Calculated properties

HSE06 + SOC run on AlSb/AlxGa1−xSb (x = 0.625), coherently strained to (001)-oriented Al0.625Ga0.375Sb finished: electron barrier from the first layer into the second = -0.032 eV, hole barrier from the first layer into the second = -0.169 eV, calculated first layer's gap = 1.511 eV, calculated second layer's gap = 1.310 eV
DFT (r2SCAN) run on AgCuHgSe4Si [I-4, tetragonal] finished: electron density of states mass = 0.057 m_e, effective density of conduction states at 300 K = 3.4e+17 per cm³, distance to the next conduction band = 2.04 eV, hole mass = 0.81 m_e, hole density of states mass = 1.6 m_e, effective density of valence states at 300 K = 5.2e+19 per cm³
DFT (r2SCAN) run on Ga3Ni4Zr [R-3m, rhombohedral] finished: interband ε2 (0.5 eV) = 114, interband ε2 (0.75 eV) = 47, interband ε2 (1 eV) = 32, interband ε2 (1.25 eV) = 18, interband ε2 (1.5 eV) = 13, interband ε2 (2 eV) = 15
r2SCAN+rVV10 run on TaS2(0001) [P6_3/mmc]/CuPN2(100) [I-42d] interface (remark: this method failed a lab check: work of separation) finished: work of separation = 0.788 J/m²
DFT (r2SCAN) run on C2NiSr [Amm2, orthorhombic], temperature: 300 K finished: frequency below which heat is carried (50%) = 91 cm-1, frequency below which heat is carried (90%) = 198 cm-1
HSE06+D3(BJ) run on C2H6Br5SeTa [Cmc2_1, orthorhombic], 2 GPa finished: calculated band gap = 2.73 eV
r2SCAN + SOC run on GeHf2O8Zr [I-42m, tetragonal], free carriers (electrons) finished: Seebeck coefficient at 900 K (doping 1e+18 per cm³) = -834 μV/K, Seebeck coefficient at 900 K (doping 1e+19 per cm³) = -636 μV/K, Seebeck coefficient at 900 K (doping 1e+20 per cm³) = -437 μV/K, Seebeck coefficient at 900 K (doping 1e+21 per cm³) = -238 μV/K
DFT (r2SCAN) run on Au3Sn5Sr2 [Ibam, orthorhombic] finished: calculated band gap with spin-orbit coupling = 0.00 eV
r2SCAN+U run on Cu2Nb4O11 [Cc] finished: formation energy = -2.53 eV per atom
r2SCAN+rVV10 run on NiPd3Te8 [C2/m] finished: electrons per atom (filled shells, Ni 3d) = 8.8, band centre from the Fermi level (filled shells, Ni 3d) = -2.49 eV, electrons per atom (filled shells, Pd 4d) = 9.1, band centre from the Fermi level (filled shells, Pd 4d) = -3.85 eV, electrons per atom (filled shells, Te 5s) = 1.9, band centre from the Fermi level (filled shells, Te 5s) = -11.73 eV
DFT-PBEsol run on MoP2 [Cmc21], (100) surface, 6.2 Å film finished: surface energy = 2.54 J/m²
r2SCAN + SOC run on Si2Te [Cmcm] (remark: The undoped crystal's own electrons and holes change the coefficient by 10 μV/K or more up to 10²⁰ per cm³ at 300 K, up to 10²⁰ at 600 K and up to 10²⁰ at 900 K, and the second set's often at heavier doping and lower temperature too. Those values, of which some even have their sign reversed, hang on the overlap, and on giving electrons and holes the same relaxation time. r2SCAN can close a real gap. HSE06 gives these bands a gap of 0.05 eV) finished: undoped Seebeck coefficient with scattering by density of states (300 K) = 0 μV/K, undoped Seebeck coefficient with scattering by density of states (600 K) = 16 μV/K, undoped Seebeck coefficient with scattering by density of states (900 K) = 20 μV/K
rev-vdW-DF2 run on WSSe [Pm], +1.5% uniaxial strain along [001] finished: volume = 19.6 Å³ per atom
r2SCAN+rVV10 run on LaRhO3(100) [Pnma]/GaN(110) [F-43m] interface finished: work of separation = 2.71 J/m², shortest distance across = 1.82 Å, interface dipole = -0.26 eV
DFT (r2SCAN) run on Sr(N3)2 [Fddd] finished: calculated band gap = 4.12 eV
PET-MAD-S 1.6+D3(BJ) (machine-learned potential) run on At2Cd [R-3m, rhombohedral], 2 GPa (remark: without LO-TO splitting) finished: highest zone-center phonon frequency = 133 cm⁻¹
DFT (r2SCAN) run on BrO4Sb3 [P4/mmm, tetragonal] finished: density = 6.367 g/cm³, mean distance to the nearest neighbour = 2.350 Å, lattice constant a = 3.812 Å, lattice constant c = 9.140 Å, mean distance from the Sb site to its first shell of neighbours = 2.285 Å
r2SCAN+U run on MnGaMoO6 [P42nm] finished: rms displacement along one axis at 298 K (Mn) = 0.051 Å, rms displacement along one axis at 298 K (Ga) = 0.060 Å, rms displacement along one axis at 298 K (Mo) = 0.052 Å, rms displacement along one axis at 298 K (O) = 0.067 Å
r2SCAN+rVV10 run on Cs24O7Te4 [Pm, monoclinic] finished: exfoliation energy = 8.5 meV/Å²
DFT (r2SCAN) run on (100) Cu2O14Sr9Zn4 surface [C2/m, monoclinic], top layer O, then SrO2, from the bulk band edges finished: surface electron affinity = 1.21 eV
DFT (r2SCAN) run on Ba3CuPd [P2_1/m, monoclinic] finished: field gradient Vzz (Pd) = -4.75 ×10²¹ V/m², field gradient's asymmetry (Pd) = 0.61, quadrupole coupling size (Pd) = 75.8 MHz, highest NQR line (Pd) = 21.4 MHz, field gradient Vzz (Cu) = 4.37 ×10²¹ V/m², field gradient's asymmetry (Cu) = 0.86
DFT (r2SCAN) run on Li2O6TeZr [R3, rhombohedral] finished: distance to the next valence band = 0.01 eV
DFT-PBEsol run on BiO4P [I4_1/a, tetragonal] finished: mean electron effective mass = 0.61 electron masses
DFT (r2SCAN) run on CdRuY4 [F-43m, cubic] finished: field gradient Vzz (Ru) = 7.27 ×10²¹ V/m², field gradient's asymmetry (Ru) = 0.00, quadrupole coupling size (Ru) = 80.8 MHz, highest NQR line (Ru) = 24.3 MHz, field gradient Vzz (Cd) = -0.48 ×10²¹ V/m², field gradient's asymmetry (Cd) = 0.00
r2SCAN+rVV10 run on La2YTe3 [Immm] finished: absorption of a small sphere in water (400 to 700 nm) = 21 μm²/μm³, absorption of a small sphere in water (700 to 1350 nm) = 22 μm²/μm³
DFT (r2SCAN) run on CaGe2Li [Pnma, orthorhombic] (remark: metallic, and in good metals electrons carry most of the heat) finished: bulk over shear modulus = 1.37, longitudinal sound speed = 4.91 km/s, transverse sound speed = 2.99 km/s, mean sound speed = 3.30 km/s, Debye temperature = 356 K, minimum lattice thermal conductivity = 0.80 W/(m K)
DFT (r2SCAN) run on Sr2InAlS5 [Cmc21] finished: elastic constant (C44) = 25.2 GPa, elastic constant (C55) = 36.4 GPa, elastic constant (C66) = 32.6 GPa
r2SCAN+rVV10 with HSE06 band edges run on I-42d AgGaTe2(101) on P31c Si3N4(10-10) finished: valence offset (film less substrate) = 1.35 eV, conduction offset (film less substrate) = -3.73 eV
DFT (r2SCAN) run on La3Ni3Ge [C2/m] finished: unscreened plasma energy of free electrons = 2.40 eV, least unscreened plasma energy over polarisations = 1.79 eV, lowest plasmon = 12.59 eV, plasmonic quality −ε1/ε2 at 633 nm = 0.19, sunlight absorbed by an opaque piece = 40 %, daylight through a 10 nm film = 25 %
DFT (r2SCAN) run on Ni7PdRh2 [P-1, triclinic] finished: resistivity times mean free path along worst axis = 9.51 ×10⁻¹⁶ Ω m², spin polarisation of current = 13 %
DFT-PBEsol run on CaCdO2 [R-3m, rhombohedral] finished: calculated band gap = 1.90 eV [experimental value: Cd0.5Ca0.5O (alloy, Fm-3m): optical gap 2.83 eV]
HSE06 + SOC run on Ge4Se3S [Pmn21] finished: undoped conductivity over relaxation time (a, 600 K) = 0.00032 ×10¹⁸ per Ω m s, undoped conductivity over relaxation time (a, 900 K) = 0.024 ×10¹⁸ per Ω m s, undoped conductivity over relaxation time (b, 600 K) = 0.00018 ×10¹⁸ per Ω m s, undoped conductivity over relaxation time (b, 900 K) = 0.014 ×10¹⁸ per Ω m s, undoped conductivity over relaxation time (c, 600 K) = 0.00012 ×10¹⁸ per Ω m s, undoped conductivity over relaxation time (c, 900 K) = 0.0093 ×10¹⁸ per Ω m s